Within GGA-PBEsol, FeSnSi₂ in No. 63 is found to have a formation energy per atom of -0.11 eV atom⁻¹. In experiments on Sr2FeMoO6 (tetragonal double perovskite, I4/m), the saturation moment per atom is 0.37 μB (polycrystal, 8.8% Fe/Mo antisite disorder, magnetisation curve). Sr2FeMoO6 in C2/m was studied in r²SCAN+U, where its net spin moment equals 0.40 μB/atom. Within r²SCAN, InVSe₃ in No. 11 is found to have an E_hull of 54 meV per atom, an E_coh of 3.73 eV atom⁻¹ and a crystal density of 5.54 g cm⁻³. As measured, unstrained CuGaSe2 (I-42d) has a volume of 21.76 Å³/atom (293 K, diffraction). Within r²SCAN+D3(BJ)-ATM, chalcopyrite copper gallium diselenide (under uniaxial strain of -0.8% in the [100] direction) is found to have an average volume per atom of 21.5 Å³ per atom. TiIr in No. 65 ((001)-plane biaxial strain: +1.5%, cell clamped out of plane) was studied in GGA-PBEsol, where its softest optical mode frequency at q = 0 (negative if unstable) equals 95.23 cm^-1. baghdadite (Ca₃ZrSi₂O₉) was studied in r²SCAN, where its rms displacement of Ca along the a axis at 298 K equals 0.082 angstrom, its RMS atomic displacement (Ca, b axis, 298 K) equals 0.091 angstrom, its Ca c-axis RMS displacement at 298 K equals 0.082 angstrom, its rms displacement of Zr along the a axis at 298 K equals 0.062 angstrom, its RMS atomic displacement (Zr, b axis, 298 K) equals 0.072 angstrom and its Zr c-axis RMS displacement at 298 K equals 0.064 angstrom. Within SevenNet-l3i5 (machine-learned potential), Mg₂Co₃Ga in No. 166 ((0001)-plane biaxial strain: +2%, cell clamped out of plane) is found to have a softest optical mode frequency at q = 0 (negative if unstable) of 92.15 cm^-1. Dion–Jacobson layered perovskite CsLaTa₂O₇ was studied in r²SCAN, where its average Bader volume of Cs equals 34.4 Å³, its average Bader volume of La equals 17.3 Å³, its average Bader volume of Ta equals 9.4 Å³ and its average Bader volume of O equals 14.7 Å³. Within r²SCAN, BaGeV₂O₈ in No. 147 (for T = 600 K) is found to have an a-axis phonon thermal conductivity κph of 1.8 W/m-K, a b-axis lattice thermal conductivity of 1.8 W/m-K and a c-axis lattice thermal conductivity of 1.1 W/m-K. Tl₂Cu₃PdF₁₂ in No. 5 was studied in r²SCAN+U, where its net spin moment equals 0.00 μB/atom. MoMnSb₂ in No. 156 was studied in r²SCAN+rVV10, where its crystal density equals 7.25 g cm⁻³, its formation energy with respect to competing phases equals 59 meV per atom, its E_coh equals 3.83 eV atom⁻¹ and its DOS at the Fermi level equals 0.38 per eV per atom. NaPd₄As₃ in No. 44 was studied in r²SCAN, where its free-carrier plasma energy without interband screening equals 3.99 eV, its minimum unscreened plasma energy over polarizations equals 3.37 eV, its lowest plasmon energy equals 15.98 eV, its localised surface plasmon Q factor (−ε1/ε2) for 633 nm light equals 0.11, its solar absorptance αs (opaque) equals 41 % and its daylight transmittance of a 10 nm film equals 28 %. Nb₂VRu₅B₂ in No. 127 was studied in r²SCAN, where its free-carrier plasma energy without interband screening equals 2.88 eV, its minimum unscreened plasma energy over polarizations equals 1.44 eV, its lowest plasmon energy equals 14.92 eV, its solar absorptance αs (opaque) equals 42 %, its daylight transmittance of a 10 nm film equals 9 % and its spectral extent of optical hyperbolicity equals 0.28 eV. GaC₄N₂H₄Cl₃ in No. 15 was studied in r²SCAN+rVV10, where its phonon free energy Fph(50 K) equals 164 meV per atom, its phonon free energy Fph(100 K) equals 162 meV per atom, its phonon free energy Fph(200 K) equals 152 meV per atom, its phonon free energy Fph(298 K) equals 138 meV per atom, its phonon free energy Fph(600 K) equals 69 meV per atom and its phonon free energy Fph(1000 K) equals -64 meV per atom. Within r²SCAN, ZrVAs in No. 139 is found to have a perceptual lightness L* of 79, a redness (a*) of -1, a b* of 2 and a C* value in CIELAB color space of 2. Within r²SCAN with spin–orbit coupling, p-type transport in ZrSnS₃ in No. 62 (remark: The undoped crystal's own electrons and holes change the coefficient by 10 μV/K or more up to 10¹⁸ per cm³ at 900 K, and the second set's often at heavier doping and lower temperature too. Those values hang on the gap, and on giving electrons and holes the same relaxation time. r2SCAN usually makes a gap too narrow. HSE06 gives these bands a gap of 1.52 eV) is found to have a (PF/τ)_max (300 K) of 5.5 ×10¹⁰ W/(m K² s), a (PF/τ)_max (600 K) of 12 ×10¹⁰ W/(m K² s) and a (PF/τ)_max (900 K) of 17 ×10¹⁰ W/(m K² s).